Simulation summary

MS2 predicts that antiperovskite InSc3N (-1% biaxial strain in the (001) plane) has a calculated band gap of 0.00 eV.
r2SCAN meta-GGA gives Na3As-type Li3P (+1.5% biaxial strain in the (11-20) plane) a calculated band gap of 1.05 eV.
revPBE+D3 gives the (11-20) surface of Zn2PI (space group P3m1) (4.0 Å film) a calculated band gap of 3.09 eV.
WC gives Co6ZrHfB (space group P4mm, no. 99) a calculated band gap of 0.00 eV.
r2SCAN meta-GGA gives BaCs2F4 (space group Cmmm, no. 65) a calculated band gap of 6.14 eV.
HSE06 hybrid DFT predicts that UBaO4 (space group R-3m, no. 166) has a calculated band gap of 3.37 eV.
WC gives rock-salt CaO (space group Fm-3m) (at 5 GPa) a calculated band gap of 3.52 eV. In experiments on CaO (rocksalt, Fm-3m) at ambient pressure, the band gap is 6.9 eV.
HSE06 hybrid DFT predicts that chalcopyrite BeSiAs2 has a calculated band gap of 1.65 eV.
PBE+D3(BJ)+U predicts that Nowotny–Juza ZnLiAs has a calculated band gap of 1.12 eV. In experiments on it, the band gap is 1.5 eV (direct).
GW (G0W0 from PBE) predicts that Al6P5As (space group P3m1) has a calculated band gap of 2.01 eV.
HSE06 hybrid DFT predicts that Sn2BeOF4 (space group P-1, no. 2) has a calculated band gap of 3.96 eV.
GGA-PBEsol gives MoP2 (space group Cmc21, no. 36) (+4.5% shear strain between [100] and [010]) a calculated band gap of 0.00 eV. When unstrained MoP2 (orthorhombic Cmc21) is measured, the band gap is 0 eV (metallic, no gap).
r2SCAN meta-GGA predicts that ZnPt5As (space group P4/mmm, no. 123) has a calculated band gap of 0.00 eV.
r2SCANh predicts that ordered ZnS0.5Se0.5 (space group P-4m2, no. 115) (-1% biaxial strain in the (001) plane) has a calculated band gap of 2.90 eV.
B3LYP gives rock salt MgS (space group Fm-3m, no. 225) a calculated band gap of 4.24 eV.
r2SCAN meta-GGA gives orthorhombic Pb2Sb2O7 (space group Ima2, no. 46) a calculated band gap of 2.42 eV.